Calculated properties

According to rVV10, γ-nitrogen (N) (remark: without LO-TO splitting) has a highest zone-center phonon of 2317 cm⁻¹. Measurements on N2 (Pa-3) find a highest zone-centre phonon of 2328 cm⁻¹ (Raman).

At the r²SCAN+rVV10 level, GeSb2S4 (R-3m) (-1% (0001) biaxial strain) (remark: without LO-TO splitting) shows a highest zone-center phonon of 301 cm⁻¹.

According to MACE-MPA-0 (machine-learned potential), SrCaSi4O10 (P1) (remark: doubtful; without LO-TO splitting) has a highest zone-center phonon of 962 cm⁻¹.

According to RPBE, KLuW2O8 (C2/c) (remark: without LO-TO splitting) has a highest zone-center phonon of 902 cm⁻¹.

According to DFT-PBEsol, the cadmium mercury zinc selenide CdHgZnSe3 (P3m1) (remark: without LO-TO splitting) has a highest zone-center phonon of 214 cm⁻¹.

According to rev-vdW-DF2, the tantalum tungsten germanide Ta2WGe2 (P4/mbm) (remark: without LO-TO splitting) has a highest zone-center phonon of 277 cm⁻¹.

At the PET-OMat-S (machine-learned potential) level, ScRuGa5 intermetallic (P4/mmm) (remark: without LO-TO splitting) shows a highest zone-center phonon of 258 cm⁻¹.

At the MACE-MPA-0+D3(BJ) (machine-learned potential) level, C6H13ClN2 (Cmc2_1) (1 GPa) (remark: without LO-TO splitting) shows a highest zone-center phonon of 3073 cm⁻¹.

According to r²SCAN+rVV10, the strontium zirconium selenide Sr2ZrSe4 (Pbam) (remark: has imaginary modes; without LO-TO splitting) has a highest zone-center phonon of 250 cm⁻¹.

According to DFT-PBEsol, strontia (P6_3/mmc) (relaxed from P63/mmc) (remark: without LO-TO splitting) has a highest zone-center phonon of 317 cm⁻¹. Experimentally, SrO (Fm-3m) has a highest zone-centre phonon of 224.2 cm⁻¹ (TO mode).

According to DFT-PBEsol, InAl3Ga3P4Sb3 (Cm) (+1.5% (001) biaxial strain) (remark: without LO-TO splitting) has a highest zone-center phonon of 406 cm⁻¹.

According to DFT-r2SCAN, Li5Sn2 intermetallic (R-3m) (remark: without LO-TO splitting) has a highest zone-center phonon of 374 cm⁻¹.

At the DFT-PBEsol level, HfPtGa intermetallic (P-6m2) (remark: without LO-TO splitting) shows a highest zone-center phonon of 234 cm⁻¹.

According to EAM (force field), Ag5Al intermetallic (P4/mmm) (-0.75% [100] uniaxial strain) (remark: without LO-TO splitting) has a highest zone-center phonon of 242 cm⁻¹.

At the PET-MAD-S 1.6 (machine-learned potential) level, Zr2Mo3Ir intermetallic (R-3m) (+4.5% [11-20]/[1-100] shear strain) (remark: without LO-TO splitting) shows a highest zone-center phonon of 296 cm⁻¹.

At the MACE-MPA-0 (machine-learned potential) level, MnIrCoSn intermetallic (F-43m) (remark: without LO-TO splitting) shows a highest zone-center phonon of 202 cm⁻¹.